formula, space group, case, method, remark, result, expt.
PbSnSSe, R3m, at 2 GPa, N12, doubtful: the gap is so narrow that the bands may be crossed or inverted, computed E_gap 0.12 eV, -
amorphous WHfNiSi (atomic ratio W:Hf:Ni:Si = 75:11:8:6), -, -, r2SCAN, a learned potential made the glass; some cells are partly ordered, specific electrical resistance at 300 K (Kubo-Greenwood) 159 μΩ cm, -
Sc3RhInAl2Ge2, Amm2, -, r2SCAN, -, mean atomic volume 18.1 A^3/atom, -
"cubic Pt(110) contact on tetragonal SrMoO4(001), coincidence cell 2", -, -, r2SCAN+rVV10 with HSE06 band edges, this method failed a lab check: a barrier's change between two metals on one substrate, ΦBn 1.26 eV; ΦBp 3.92 eV, -
PbHg4F10, I4/m, -, r2SCAN shifted to the HSE06 gap, -, ordinary-ray index of refraction at a wavelength of 589 nm 1.90; refractive index along the c axis at 589 nm 1.89, -
"KxNa1−xTaO3 (x = 0.5)/KxAg1−xNbO3 (x = 0.5), strained to K0.5Ag0.5NbO3 (001)", -, -, a dielectric-dependent hybrid+SOC, -, hole barrier from K0.5Na0.5TaO3 into K0.5Ag0.5NbO3 -0.472 eV; computed band gap Eg of K0.5Na0.5TaO3 3.910 eV; computed band gap Eg of K0.5Ag0.5NbO3 2.731 eV, -
Sr6IrPt, Amm2, -, r2SCAN+rVV10, -, elastic stiffness constant C44 15.2 GPa; elastic stiffness constant C55 9.3 GPa; elastic stiffness constant C66 16.5 GPa, -
ZnTaO3F, P-1, at 300 K, r2SCAN, -, lattice contribution to the thermal conductivity parallel to a 3.7 W/mK; κph ∥ b 2.1 W/mK; c-axis phonon thermal conductivity kph 3.3 W/mK, -
K3NpCl6, R-3, -, r2SCAN+rVV10, -, hole eff. mass (c direction) 30 m_e, -
orthorhombic LuAlO3, -, -, r2SCAN, -, vibrational free energy at 50 K 75 meV per atom; vibrational free energy at 100 K 73 meV per atom; vibrational free energy at 200 K 66 meV per atom; vibrational free energy at 298 K 53 meV per atom; vibrational free energy at 600 K -23 meV per atom; vibrational free energy at 1000 K -178 meV per atom, -
Al2O3, C2/m, at 600 K, r2SCAN, -, 3rd-order/2nd-order force ratio in percent for thermal displacements with classical statistics 16; percentage share of four-phonon interactions in the scattering of heat-conducting phonons 4; coherences' conductivity κC as a percentage of total lattice thermal conductivity 12, -
GaBP2, I-42d, -, DD-r2SCANH with spin-orbit coupling, -, computed E_gap 1.65 eV, -
P6/mmm ThNi2(10-10) on Pnma Bi2S3(100), -, -, r2SCAN+rVV10, -, shortest interatomic distance across the interface 2.08 Å; interface dipole (ID) -0.19 eV, -
ordered TiCu2Ga0.5Al0.5, P4/mmm, -, r2SCAN, -, 3d-projected local density of states at the Fermi level per eV per titanium atom 1.04; 3d-projected local density of states at the Fermi level per eV per copper atom 0.090; 4s-projected local density of states at the Fermi level per eV per gallium atom 0.008; 4p-projected local density of states at the Fermi level per eV per gallium atom 0.17; 3p-projected local density of states at the Fermi level per eV per aluminum atom 0.16, -
Ca6SnO8, Fm-3m, at 300 K, r2SCAN, -, lattice thermal conductivity 8.6 W/mK; lattice contribution to thermal conductivity in the isotopically pure limit 8.7 W/mK; lattice thermal conductivity at a grain size of 100 nm 5.1 W/mK; lattice heat diffusivity 3.6 mm²/s; ρc_v 2.37 MJ/(m³ K); heat-capacity-weighted anharmonic linewidth (% of frequency) 1.7, -
Pd3Pt2Au, P4/mmm, -, r2SCAN, -, "absorption cross section per particle volume (C_abs/V) for a small sphere immersed in water, 400 to 700 nm 15 μm²/μm³; absorption cross section per particle volume (C_abs/V) for a small sphere immersed in water, 700 to 1350 nm 2.7 μm²/μm³", -
BiMnIn2Se6, C2/c, -, r2SCAN+rVV10, -, Fermi-level density of states 0.13 per eV per atom, -
TbPtIn, P-62m, -, r2SCAN, -, shear modulus μ 34.6 GPa; Young's modulus (Y) 94.1 GPa; negative ratio of transverse to axial strain 0.36; density ρ 12 g cm⁻³; bulk modulus −V(∂P/∂V) 109 GPa; A^U 0.84, -
Eu5Sn3H, I4/mcm, -, r2SCAN, -, magnetic moment 0.00 μ_B/atom, -
Mg2Ag3, Fdd2, -, r2SCAN, -, elastic stiffness constant C11 136 GPa; elastic stiffness constant C12 42.7 GPa; elastic stiffness constant C13 50.4 GPa; elastic stiffness constant C22 136 GPa; elastic stiffness constant C23 49.2 GPa; elastic stiffness constant C33 121 GPa, -
Ag2CO3, P21/m, -, HSE06, -, computed minimum direct band gap 2.65 eV; computed Eg (with SOC) 1.88 eV, "optical gap 2.36 eV (from a Tauc plot for an indirect gap, at an unstated temperature, by diffuse reflectance, on a powder)"
Sc3Ir4Al8, Fm-3m, -, r2SCAN, -, wavelength of the dip in reflectivity 670 nm; reflectivity at the dip 39 %, -
AcBeAlO4, I-4, -, r2SCAN shifted to the HSE06 gap, -, n(0) 1.75; high-frequency dielectric constant ε∞ 3.08; refractive index at a wavelength of 589 nm 1.77; optical birefringence (λ → ∞) 0.007; birefringence value (Δn) at λ = 589 nm 0.007; Abbe no. 58, -
CuHg2InSe4, I-4, -, HSE06, -, computed E_gap 0.28 eV, -
rhombohedral Sr2NI(10-11)/tetragonal AgAlS2(110), -, -, r2SCAN+rVV10, -, separation work 0.51 J m⁻²; shortest interatomic distance across the interface 2.59 Å; interface dipole (ID) -0.45 eV, -
ordered TiW0.5Mo0.5C2, P2/m, -, AM05, -, average DOS within approximately ±0.2 eV of the Fermi level 0.321 states/eV per atom, -
LiYF4, I41/a, -, BLYP, -, compressional wave velocity vp 5.63 km/s; vT 2.96 km/s; θD 421 K, -
ordered CdTe0.75S0.25, Pmn21, "tellurium on the cadmium site (TeCd), site 2a at 0 0.83 0.46", r2SCAN+rVV10 with HSE06 band edges, -, E(+/2+) - E_VBM 0.14 eV; E_CBM - E(+/2+) 1.50 eV; E(0/+) - E_VBM 0.60 eV; E_CBM - E(0/+) 1.04 eV; E(−/0) - E_VBM 1.44 eV; E_CBM - E(−/0) 0.20 eV, -
Mn6ZnGe6, P6/mmm, -, r2SCAN, -, "unscreened plasma frequency 4.05 eV; root-mean-square Fermi velocity 5.44 ×10⁵ m/s; ρ·λ 18.5 ×10⁻¹⁶ Ω m²; ωp,min 3.36 eV; ħω_p (max) 5.16 eV; best-axis ρλ 13.3 ×10⁻¹⁶ Ω m²", -
BeTe, F-43m, +0.5% uniaxial strain along [001], GFN1-xTB (tight binding), -, mean atomic volume 21.5 A^3/atom, -
FrNiCl3, P63/mmc, -, r2SCAN+U+rVV10, -, 3d-projected electron count per Ni site in the occupied bands 8.3; normalized first moment of the occupied Ni 3d projected density of states about the VBM -2.88 eV; 3p-projected electron count per Cl site in the occupied bands 5.6; normalized first moment of the occupied Cl 3p projected density of states about the VBM -1.58 eV, -
amorphous Al74Na21Si5 oxide, -, -, r2SCAN, a learned potential made the glass, εs 7.244, -